Calculated properties

Experiment gives ZrSiO4 (I41/amd) at ambient pressure a volume of 10.95 Å³/atom (diffraction). At the PBEsol level, ZrSiO4 (space group I41/amd) (at 20 GPa) shows a mean atomic volume of 10.1 Å³/atom.